Within r2SCAN+U, PuCe₃O₄Cl₄ [P4mm] is found to have a hole effective mass in the ab plane of 17 mₑ.
Within r²SCAN, Cu₂Ir₂Ni₇ [P-1] is found to have a computed Eg^SOC of 0.00 eV.
Cu₂PdSc₂ [I4/mmm] was studied in r²SCAN (remark: metallic, and in good metals electrons carry most of the heat), where its electronic thermal conductivity κe at 300 K estimated using the Wiedemann-Franz law equals 52 W/m·K, its ratio of bulk to shear moduli (K/G) equals 2.60, its longitudinal sound velocity vL equals 5.12 km/s, its transverse wave speed cT equals 2.58 km/s, its Debye sound velocity vD equals 2.90 km/s, its characteristic Debye temperature Θ equals 342 K and its κL,min equals 0.90 W/m·K.
Within r²SCAN, RuYGe [Pnma] is found to have a density of states at the Fermi level of 0.77 per eV per atom.
NaCsS [R-3m] was studied in PET-OMAD-S (machine-learned potential), where its volume equals 33.3 Å^3/atom. As measured, NaCsS (P4/nmm) has a volume of 30.43 Å³/atom (diffraction).
Within r²SCAN, Ti2ZrSe5Te [P3m1] (-1.5% biaxial strain in the (0001) plane) is found to have a computed bandgap energy of 0.00 eV.
Conduction electrons in ScCuTe₂ [R3m] was studied in HSE06 + SOC, where its 300 K Seebeck coefficient when doped to 1e+18 carriers per cubic centimeter equals -565 μV K⁻¹, its 300 K Seebeck coefficient when doped to 1e+19 carriers per cubic centimeter equals -368 μV K⁻¹, its 300 K Seebeck coefficient when doped to 1e+20 carriers per cubic centimeter equals -180 μV K⁻¹ and its 300 K Seebeck coefficient when doped to 1e+21 carriers per cubic centimeter equals -51 μV K⁻¹.
Within r2SCAN+rVV10, CrGeTe₃ [R-3] is found to have a sliding barrier ΔE_slide of 1.89 meV/Å² and an energy barrier for interlayer sliding at the more resistant gap if two exist of 1.89 meV/Å².
C₁₂H₁₅IO₆ [P2₁] was studied in r2SCAN+rVV10, where its ΔE_hull equals 236 meV/atom, its cohesive energy Ec equals 4.66 eV/atom, its density equals 2.09 g/cm^3 and its energy of formation including the spin-orbit interaction equals -0.364 eV/atom.
Within LDA, TiTaGe [P4/nmm] is found to have a D(E) averaged from about 0.4 eV below to about 0.4 eV above EF of 0.641 states/eV per atom.
Within r²SCAN, CuRhSrAs₂ [I-4m2] is found to have a Vzz(Cu) of 1.43 ×10²¹ V/m², a Cu-site field-gradient asymmetry parameter of 0.00, an absolute value of the nuclear quadrupole coupling constant of copper of 7.60 MHz, a frequency of the uppermost Cu NQR line of 3.80 MHz, a Vzz(As) of 9.39 ×10²¹ V/m² and an As-site field-gradient asymmetry parameter of 0.33.
Sn₈FePr₄ [Pmm2] was studied in PBEsol+DMFT at 600 K with a fixed double counting (remark: 4f levels left out), where its magnetic-ion share of the DMFT DOS at the gap edge where that share is smaller (0 if gapless or if a wide band sets the gap) equals 0.00 %.
Cu₃Ba [P6₃/mmc] was studied in r²SCAN, where its unscreened intraband plasma energy equals 3.90 eV, its lowest principal unscreened plasma frequency equals 2.32 eV, its lowest plasmon frequency equals 6.99 eV, its localized surface plasmon resonance quality factor −ε1/ε2 at 633 nm equals 0.82, its solar absorptance at zero transmittance equals 39 % and its luminous transmittance of a 10 nm thick film equals 45 %.
the (1 1 0) GaAgSe₂ surface [Pmn2₁] (outermost layer Ag, subsurface Se) was studied in r2SCAN+rVV10, where its mean tensile surface stress (τ11 + τ22)/2 equals 0.0 N/m.
Within HSE06, an Au dopant on a Pt site in Pd₆PtCr [P4/mmm] (1 in 4) is found to have a ΔE_sub of -0.19 eV.
Within r²SCAN, Mg3Au [P63/mmc] is found to have an elastic shear modulus of 33.0 GPa, an elastic modulus of 84.7 GPa, a Poisson ratio of 0.28, a density of 5.60 g/cm^3, a bulk modulus of 64.5 GPa and an AU of 0.46.
Within r²SCAN, PbCuY [P6₃/mmc] is found to have a D(E) averaged from about 0.2 eV below to about 0.2 eV above EF of 0.290 states/eV per atom, a shear modulus (VRH average) of 44.62 GPa, a Young's modulus E in the Hill approximation of 111.7 GPa, a c11 of 158.1 GPa, a c12 of 63.08 GPa and a c13 of 47.19 GPa.
Within r²SCAN, ScSe₂ [C2/m] (at 600 K) is found to have a lattice thermal conductivity of 2.7 W/m·K, a κL (isotopically pure) of 2.8 W/m·K, a lattice thermal conductivity at a grain size of 100 nm of 2.2 W/m·K, a thermal diffusivity of the lattice of 1.6 mm²/s, a volumetric specific heat at constant volume of 1.67 MJ/(m³ K) and an anharmonic phonon linewidth as a percentage of phonon frequency (weighted by heat capacity) of 3.7.
Within r²SCAN, NaPtAuO4 [Imma] is found to have an E_f of -0.71 eV/atom.
Within r²SCAN, Sn₄CuIr₃Ca₂ [P-4m2] is found to have a 5d orbital population per Ir atom (occupied states) of 8.3, an occupied Ir 5d band center relative to the Fermi level of -2.57 eV, a 3d orbital population per Cu atom (occupied states) of 9.8, an occupied Cu 3d band center relative to the Fermi level of -3.27 eV, a 5s orbital population per Sn atom (occupied states) of 1.5 and an occupied Sn 5s band center relative to the Fermi level of -8.03 eV.
Within r²SCAN, RhNiZr₂ [P2₁/m] is found to have a 4d orbital population per Zr atom (occupied states) of 3.0, an occupied Zr 4d band center relative to the Fermi level of -2.35 eV, a 3d orbital population per Ni atom (occupied states) of 8.8, an occupied Ni 3d band center relative to the Fermi level of -2.11 eV, a 4d orbital population per Rh atom (occupied states) of 8.3 and an occupied Rh 4d band center relative to the Fermi level of -3.10 eV.
The 193Ir Mössbauer spectrum of MgIr2In4 [R-3m] was studied in r²SCAN, where its iridium isomer shift referenced to metallic iridium equals 0.43 mm/s.
The (100) surface of Rb2CoF4 [I4/mmm] (ending in Rb2CoF4 over Rb2CoF4) was studied in r2SCAN+U, where its surface energy γ equals 0.43 J m-2.
RhLa₂Ge₆ [P-3m1] was studied in r²SCAN, where its 450 nm reflectance equals 59 %, its 550 nm reflectance equals 62 %, its 633 nm reflectance equals 61 % and its 650 nm reflectance equals 62 %.